Computed values

Within DFT-r2SCAN, GaNiSc in Pnma is found to have a cell volume per atom of 16 Å^3/atom. F$_5$RbS in Pnma was studied in r2SCAN+rVV10, where its cell volume per atom equals 16 Å^3/atom. In the lab, it shows a volume of 16.86 Å³/atom (diffraction). Within r2SCAN+rVV10, Ce$_3$K$_4$S$_8$Zr in R$\bar{3}$m is found to have a cell volume per atom of 27 Å^3/atom. silver lanthanum double tungstate (LaAgW$_2$O$_8$) in I$\bar{4}$ was studied in DFT-PBEsol, where its cell volume per atom equals 14 Å^3/atom. Within MACE-MPA-0 (machine-learned potential), Ag$_2$Cr$_2$S$_6$Sn in C2/m (C2/m chemical order, 33% hetero-pairs) (remark: doubtful: the cells may differ in a second way, such as a distortion that only some of them made, so their differences needn't come from the stated change) is found to have a cell volume per atom of 21 Å^3/atom. ordered Cd$_{0.375}$Zn$_{0.625}$S$_{0.5}$Se$_{0.5}$ in P3m1 (at a pressure of 6 GPa) was studied in DFT-HSE06, where its cell volume per atom equals 22 Å^3/atom. KPdZrF7 in Pnna was studied in DFT-r2SCAN, where its cell volume per atom equals 14 Å^3/atom. AlGa2NAs2 in Imm2 (+0.75% uniaxial strain along [100]) was studied in GAM, where its cell volume per atom equals 19 Å^3/atom.